Computed values

Q: What does DFT-PBEsol give for YNiSb (F-43m) (-0.8% biaxial strain in the (001) plane)?
A: The volume is 20.3 Å³ per atom.
In the lab, unstrained YNiSb (F-43m) shows a volume of 20.96 Å³/atom (diffraction).

Task: estimate the DFT-r2SCAN result for K2BaAm2O7 (I4/mmm).
Answer: effective mass of holes in the a–b plane 5.7 m0 and m*h,∥c 31 m0